compound	space group	system	functional	remark	result	lab value
GaPb$_2$SbO$_6$	P4/mmm, No. 123	(100) biaxial strain, ε = +1%	DFT-PBE	-	c-axis lattice parameter 8.218 angstrom; calculated density 8.826 g/cm3; average nearest-neighbour interatomic distance 2.136 angstrom; shortest Ga–neighbor distance in the first coordination shell 1.988 angstrom; maximum first-shell Ga–neighbour separation r$_{max}$ 2.114 angstrom; strain perpendicular to the (100) plane -0.659 %	-
AlB$_2$N$_3$	I$\bar{4}$m2, No. 119	(100) biaxial strain, ε = -1%	DFT-PBEsol	-	c-axis lattice parameter 11.80 angstrom; calculated density 3.504 g/cm3; average nearest-neighbour interatomic distance 1.634 angstrom; shortest B–neighbor distance in the first coordination shell 1.591 angstrom; maximum first-shell B–neighbour separation r$_{max}$ 1.615 angstrom; strain perpendicular to the (100) plane 0.338 %	-
Hf$_2$AlAuO$_6$	Pmm2, No. 25	at 5 GPa	DFT-PBEsol	doubtful	c-axis lattice parameter 4.008 angstrom; avg. NN distance at the Hf site (5 neighbors) 2.009 angstrom	-
tetragonal Pt$_2$Si	-	ε_[100] = +2.25%, uniaxial	DFT-PBEsol	-	c-axis lattice parameter 5.909 angstrom; calculated density 15.07 g/cm3; average nearest-neighbour interatomic distance 2.447 angstrom; shortest Pt–neighbor distance in the first coordination shell 2.447 angstrom; maximum first-shell Pt–neighbour separation r$_{max}$ 2.976 angstrom; average lateral strain -0.888 %	unstrained Pt2Si (α, ZrH2 type, I4/mmm): density 15.196 g/cm³ (at 34 at.% Si, X-ray density); unstrained Pt2Si (I4/mmm): a = 3.948, c = 5.963 Å (diffraction)
AgHF2	R-3m	-	DFT-PBEsol	doubtful	c-axis lattice parameter 14.05 angstrom	-
BaCO3	R3m	+3% uniaxial strain along [0001]	DFT-r2SCAN	doubtful	c-axis lattice parameter 9.234 angstrom	-
cristobalite-like BPO$_4$	-	(100) biaxial strain, ε = +3%	DFT-r2SCAN	-	c-axis lattice parameter 6.861 angstrom; calculated density 2.623 g/cm3; average nearest-neighbour interatomic distance 1.480 angstrom; strain perpendicular to the (100) plane -0.061 %	unstrained BPO4 (high-cristobalite type, I-4): density 2.802 g/cm³ (X-ray density); unstrained BPO4 (low-cristobalite, I-4): c = 6.65 Å
ZnSiN2	R-3m	-1% biaxial strain in the (11-20) plane	DFT-PBEsol	-	c-axis lattice parameter 14.73 angstrom; calculated density 6.004 g/cm3; average nearest-neighbour interatomic distance 1.964 angstrom; shortest N–neighbor distance in the first coordination shell 1.895 angstrom; maximum first-shell N–neighbour separation r$_{max}$ 1.916 angstrom; strain perpendicular to the (11$\bar{2}$0) plane 0.461 %	-
PtMgO$_2$	R$\bar{3}$m, No. 166	ε_[11$\bar{2}$0] = +1%, uniaxial	DFT-PBE	-	c-axis lattice parameter 18.36 angstrom; calculated density 8.919 g/cm3; average nearest-neighbour interatomic distance 1.966 angstrom; shortest Pt–neighbor distance in the first coordination shell 1.939 angstrom; maximum first-shell Pt–neighbour separation r$_{max}$ 1.939 angstrom; average lateral strain -0.293 %	-
CdCl$_2$	R$\bar{3}$m, No. 166	ε_[11$\bar{2}$0] = +0.8%, uniaxial	PBE+D3(BJ)	-	c-axis lattice parameter 17.42 angstrom; calculated density 4.047 g/cm3; average nearest-neighbour interatomic distance 2.649 angstrom; shortest Cd–neighbor distance in the first coordination shell 2.649 angstrom; maximum first-shell Cd–neighbour separation r$_{max}$ 2.661 angstrom; average lateral strain -0.267 %	unstrained CdCl2 (CdCl2 type, R-3m): a = 3.845, c = 17.457 Å; unstrained CdCl2 (hexagonal, R-3m): density 4.07 g/cm³